{"compound": "CsSeO2Cl", "space_group": "P21/m", "method": "DFT-r2SCAN", "calculated smallest direct gap [eV]": 2.51}
{"compound": "Sr2PbSi3O9", "space_group": "P-1", "method": "DFT-r2SCAN", "lead electric field gradient (Vzz) [×10²¹ V/m²]": 17.1, "electric field gradient asymmetry η at the lead nucleus": 0.85}
{"compound": "YGaS3", "space_group": "Ama2", "system": "Zr at the Y position", "method": "r²SCAN+rVV10 with HSE06 band edges", "remark": "further charges may be stable", "(1+/0) thermodynamic transition level above the valence band edge [eV]": 2.02, "(1+/0) thermodynamic transition level below the conduction band edge [eV]": 0.82}
{"compound": "SrIrInSn", "space_group": "R3m", "method": "DFT-r2SCAN", "density of states at the Fermi energy [per eV per atom]": 0.46}
{"compound": "a-In0.38Zn0.36Ga0.26O1.32", "method": "r²SCAN+rVV10", "remark": "a learned potential made the glass", "dens. [g cm⁻³]": 6.06}
{"compound": "C10H16CoO10", "space_group": "P-1", "method": "r²SCAN+U+rVV10 shifted to the HSE06 gap", "n(0)": 1.68, "ε∞": 2.82, "index of refraction n for 589 nm light": 1.71, "optical birefringence (λ → ∞)": 0.278, "birefringence value (Δn) at λ = 589 nm": 0.304, "νd": 31}
{"compound": "auricupride (Cu3Au)", "method": "optB88-vdW", "cell volume per atom [A^3/atom]": 14, "experimental value": "volume = 13.08 Å³/atom (diffraction)"}
{"compound": "TaNbO2Br4I2", "space_group": "Cm", "system": "uniaxial strain ∥ [001]: +1.6%", "method": "SevenNet-0+D3(BJ) (machine-learned potential)", "cell volume per atom [A^3/atom]": 28}
{"compound": "In3PSb2", "space_group": "P3m1", "method": "DFT (LDA)", "lowest zone-centre optic mode frequency (negative when imaginary) [cm^-1]": 31.02}
{"compound": "BaPtSi", "space_group": "P213", "method": "DFT-r2SCAN", "ω_max [cm^-1]": 361, "average phonon frequency ⟨ω⟩ [cm^-1]": 161, "Debye temperature from the mean phonon frequency [K]": 308, "largest phonon DOS gap [cm^-1]": 89, "E_ZPE [meV per atom]": 29.9, "cv at 298 K [kJ/(kg K)]": 0.194}
{"compound": "Ti2NiPd", "space_group": "Pm", "method": "DFT-r2SCAN", "magnitude of the Pd quadrupole coupling constant [MHz]": 14.4, "highest Pd NQR frequency [MHz]": 4.02}
{"compound": "Rh2CrSb", "space_group": "I4/mmm", "method": "DFT-r2SCAN", "plasma frequency [eV]": 2.43, "r.m.s. Fermi speed [×10⁵ m/s]": 2.41, "electrical resistivity times electron MFP [×10⁻¹⁶ Ω m²]": 25.0, "smallest intraband plasma frequency [eV]": 2.41, "ωp,max [eV]": 2.45, "ρ × λ (best axis) [×10⁻¹⁶ Ω m²]": 24.2}
{"compound": "In3GaSe3S", "space_group": "R3m", "system": "+4.5% shear strain between [1-100] and [0001]", "method": "optB86b-vdW", "energy relative to the unstrained structure [meV per atom]": 1.384, "shear stress [GPa]": 0.310}
{"compound": "Zr6SnSi2", "space_group": "P4/mbm", "method": "DFT-r2SCAN", "net magnetization [μB per atom]": 0.0}
{"compound": "double perovskite Sr2MgWO6", "space_group": "I4/m", "system": "W vacancy defect", "method": "r²SCAN with HSE06 band edges", "(2-/5-) thermodynamic transition level above the valence band edge [eV]": 2.72, "(2-/5-) thermodynamic transition level below the conduction band edge [eV]": 1.74, "(5-/6-) thermodynamic transition level above the valence band edge [eV]": 2.90, "(5-/6-) thermodynamic transition level below the conduction band edge [eV]": 1.56}
{"compound": "V4C3", "space_group": "Cmmm", "system": "spin-orbit: if heavy", "method": "anisotropic Eliashberg theory in r²SCAN", "anisotropic Migdal–Eliashberg critical temperature Tc (r²SCAN, SOC-corrected where applicable) [K]": 3.1}
{"compound": "Tl2MnGeCl6", "space_group": "R-3", "method": "r²SCAN + SOC", "anisotropy constant K [MJ/m³]": 0.0091, "E_MAE [meV per magnetic atom]": 0.015}
{"compound": "tetragonal Ba2MgSi2O7", "system": "F at the O position, 4e position (0.36, 0.86, 0.75), grown under conditions most conducive to this defect", "method": "r²SCAN with HSE06 band edges", "defect formation energy E^f for a mid-gap Fermi level [eV]": 0.02}
{"compound": "FrIrTeO6", "space_group": "Imma", "method": "DFT-r2SCAN", "splitting between the top valence band and the next same-spin band [eV]": 0.02}
{"compound": "Tl2CaPbI6", "space_group": "R3", "method": "r²SCAN+rVV10", "energy above the convex hull [meV per atom]": 54, "E_coh [eV atom⁻¹]": 2.89, "mass per unit volume [g cm⁻³]": 5.37, "energy of formation including the spin-orbit interaction [eV atom⁻¹]": -0.949}
{"compound": "BaZnF4", "space_group": "Cmc21", "system": "(110) surface, ending in F over Zn", "method": "DFT-r2SCAN", "out-of-plane displacement of outer fluorine atoms (positive away from the slab centre) [Å]": 0.30}
{"compound": "wurtzite AlN", "system": "Ge at the Al position neighboring a N vacancy defect", "method": "PBE0", "remark": "a lower state of Ge_Al–v_N(-3) may be missing", "(2-/3-) thermodynamic transition level above the valence band edge [eV]": 5.18}
{"compound": "BaCaBiI", "space_group": "R-3m", "method": "r²SCAN shifted to the HSE06 gap + SOC", "real part of the refractive index at 589 nm with the electric field perpendicular to c": 3.17, "refractive index for 589 nm light polarised parallel to the c-axis": 2.84}
{"compound": "ScGa3N4", "space_group": "Cm", "method": "DFT-r2SCAN", "scandium electric field gradient (Vzz) [×10²¹ V/m²]": 1.51, "electric field gradient asymmetry η at the scandium nucleus": 0.98, "magnitude of the Sc quadrupole coupling constant [MHz]": 8.03, "highest Sc NQR frequency [MHz]": 1.54}